Calculated properties

formula, symmetry, system, method, remark, result, lab value
Heusler Co₂MnGa, No. 225, -, GGA-PBEsol, -, bulk resistivity at room temperature 28 micro-ohm cm, "resistivity = 130 μΩ cm (L2_1 full Heusler, single crystal, 290 K, electrical transport)"
BaSrMnTe3, Cmcm, -, r²SCAN, -, mean combined spin moment of each Mn atom and the polarization it induces 4.93 μB, -
CsRb₂IrH₆, No. 225, -, r2SCAN shifted to the HSE06 gap + SOC, -, n(0) 1.85; high-frequency relative permittivity 3.42; refractive index n (λ = 589 nm) 1.90; reciprocal dispersive power 25; direct absorption edge (α = 1 μm⁻¹) 4.39 eV; calculated onset energy in excess of the band gap Eg 0.16 eV, -
Ca₂Rh₅Ga₂Sn, No. 127, -, r²SCAN, -, avg. Bader vol. (Ca) 12.6 Å3; avg. Bader vol. (Rh) 20.6 Å3; avg. Bader vol. (Ga) 12.5 Å3; avg. Bader vol. (Sn) 17.2 Å3, -
magnesium orthogermanate, No. 36, on the lattice of Mg2SiO4, GGA-PBEsol, -, electron effective mass m* 0.36 m_0, -
HfPt5P, P4/mmm, -, r²SCAN, -, calculated band gap with SOC 0.00 eV, -
YSi on ZnO (0001), -, -, r²SCAN, -, interface energy per unit area -4.61 J/m^2, -
RbIO₃ (112̄0)/Si (110) heterointerface, -, -, r2SCAN+rVV10 with HSE06 band edges, -, Ev(RbIO₃) - Ev(Si) -1.44 eV; Ec(RbIO₃) - Ec(Si) 1.03 eV, -
La₄MnOSe₆, No. 186, "neutral oxygen vacancy, O-rich", r²SCAN, -, energy of formation 6.8 eV, -
lanthanum monosilicate, No. 14, at 600 K, r²SCAN, -, cutoff frequency for 50% of the phonon heat transport 46 1/cm; cutoff frequency for 90% of the phonon heat transport 410 1/cm, -
TbCrB₄, No. 55, -, r²SCAN, -, Tb 5d orbital occupancy per atom 2.1; band center ε_5d − EF of occupied Tb states -3.98 eV; Cr 3d orbital occupancy per atom 4.9; band center ε_3d − EF of occupied Cr states -2.58 eV; B 2p orbital occupancy per atom 2.5; band center ε_2p − EF of occupied B states -4.32 eV, -
Pd₄Cu₃Sb, No. 51, -, HSE, -, calculated band gap with SOC 0.00 eV, -
CaRhB, No. 129, -, r2SCAN+rVV10, -, σ_abs/V for a small spherical nanoparticle in water at λ = 400–700 nm 28 μm²/μm³; σ_abs/V for a small spherical nanoparticle in water at λ = 700–1350 nm 8.6 μm²/μm³, -
CsYMgI₆, No. 149, -, r2SCAN+rVV10, -, conduction-band effective mass parallel to the ab plane 2.2 m_0; electron effective mass me* along the c direction 11 m_0, -
Ti6ON, P-31c, -, r²SCAN, "metallic, and in good metals electrons carry most of the heat", bulk/shear modulus ratio 1.61; longitudinal sound velocity vL 7.89 km s⁻¹; transverse speed of sound 4.60 km s⁻¹; vm 5.10 km s⁻¹; θD 636 K; κ_min 1.7 W m-1 K-1, -
δ-NbN (100) on a SrSi₆N₈ (100) substrate, -, -, r2SCAN+rVV10, -, shortest distance across the interface 1.79 angstrom; interface dipole barrier -2.25 eV, -